Simulation summary

We ran GW (G0W0@PBE) on aluminum nitride (AlN) ((0001) in-plane biaxial strain of -1%) and found that its computed band-gap energy is 5.93 eV. As measured, unstrained AlN (2H, P63mc) has a band gap of 6.2 eV (direct).
We ran PBE0 on Lu₄B₂O₉ (space group Cm) and found that its computed minimum direct energy gap is 5.55 eV, its ρ is 8.14 g/cm^3 and its energy relative to competing phases is 53 meV atom⁻¹.
When BaCu₂Se₂ (space group Pnma) is calculated with a learned potential, quasi-harmonic to first order, on a structure that the potential relaxed and DFT didn't, the average linear thermal expansion coefficient at 300 K (machine-learning potential) is 19.6 ppm/°C, the Grüneisen parameter γ at 300 K (MLIP) is 1.99, the thermal pressure coefficient at 300 K from a machine-learning potential is 3.73 MPa/K, the MLIP-predicted coefficient of thermal expansion α_a at 300 K is 22.5 ppm/°C, the linear thermal expansion coefficient along the b axis at 300 K from a machine-learned potential is 21.3 ppm/°C and the thermal expansion coefficient along the c axis at 300 K from a machine-learned potential is 15.1 ppm/°C. In the lab, it shows a Grüneisen parameter of 2.03 (295 K, heat capacity with expansion and bulk modulus from synchrotron XRD).
We ran HSE06 on RuPS (space group P2₁/c) and found that its computed minimum direct energy gap is 1.83 eV.
We ran r2SCAN on chabazite-type aluminium phosphate and found that its computed band-gap energy is 6.52 eV. Experiment gives AlPO4 (phase not stated) an optical gap of 8.1 eV.
When Bi₂O₂BrCl₃ (space group Cm) is calculated with r2SCAN+rVV10, the cell volume per atom is 21.6 Å³ per atom.
When barium hexathiohypodiphosphate (Ba₂P₂S₆) (space group P2₁/c) is calculated with HSEsol, the computed band-gap energy is 4.18 eV. Measurements on Ba2P2S6 (P21/c) find a band gap of 4.3 eV (powder, 295 K, UV-vis diffuse reflectance).
We ran r2SCAN on Tl2CuBrF3 (space group Aea2) and found that its ρ is 6.78 g/cm^3, its energy relative to competing phases is 65 meV atom⁻¹ and its atomisation energy per atom is 3.30 eV/atom.
We ran PBEsol on AlNi (space group P-3m1) and found that its computed band-gap energy is 0.00 eV. In the lab, AlNi (CsCl structure, Pm-3m) shows a band gap of 0 eV (metallic, no gap).
We ran PBEsol on a substitutional Ti impurity at the Hf site (next to 6 N) in Hf₃TaC₂N₂ (space group R-3m) (1-in-12 replacement) (remark: doubtful: it includes the strain energy of another functional's geometry) and found that its substitution energy E_sub is 0.19 eV.
We ran HSE06 on BeGeN2 (space group Pm) and found that its cell volume per atom is 9.1 Å³ per atom.
We ran LDA on a freestanding sheet of arsenic selenide (As₂Se₃) (space group C2/m) (number of layers: 1) and found that its cleavage energy is 0.34 J m⁻².
We ran r2SCAN on MgTiF6 (space group R-3) (no spin) and found that its ρ is 2.92 g/cm^3 and its atomisation energy per atom is 5.22 eV/atom.
We ran r2SCAN on sodium zinc antimonide (NaZnSb) (space group Pnma) and found that its ρ is 4.98 g/cm^3 and its atomisation energy per atom is 2.12 eV/atom.
When Sr₂ZnN₂ (space group I4/mmm) is calculated with HSE06@PBE, the computed band-gap energy is 1.76 eV.
We ran vdW-DF3-opt2 on thallium oxychloride (TlOCl) (space group Pmmn) and found that its computed minimum direct energy gap is 0.89 eV.